Within r2SCAN, LaPd2AsP [P4/nmm] is found to have an incompressibility of 124 GPa.

Within PET-OMAD-S (machine-learned potential), Al5As2Sb3 [R-3m] is found to have an incompressibility of 67 GPa.

RhTi4C2Se [P-6m2] was studied in r2SCAN, where its incompressibility equals 188 GPa.

Within r2SCAN, ReUB4 [Pbam] is found to have an incompressibility of 252 GPa.

Hg2SSe [P3m1] was studied in PBEsol, where its incompressibility equals 55 GPa.

SnIrHf [F-43m] was studied in r2SCAN, where its incompressibility equals 159 GPa.

MoCr2Si [Ama2] was studied in r2SCAN, where its incompressibility equals 201 GPa.

CaF2 [Fm-3m] was studied in r2SCAN+D3, where its incompressibility equals 92 GPa. Experiment gives it a bulk modulus of 82 GPa (fluorite, Brillouin scattering).

AgY2Mg [Fm-3m] was studied in PBEsol, where its incompressibility equals 57 GPa.

ZnCd3Mg2Te6 [C222] was studied in PBEsol, where its incompressibility equals 41 GPa.

Within r2SCAN+rVV10, Ta3Sr2NaO9 [P-3m1] is found to have an incompressibility of 209 GPa.

SrPtB2O6 [R-3] was studied in r2SCAN, where its incompressibility equals 128 GPa.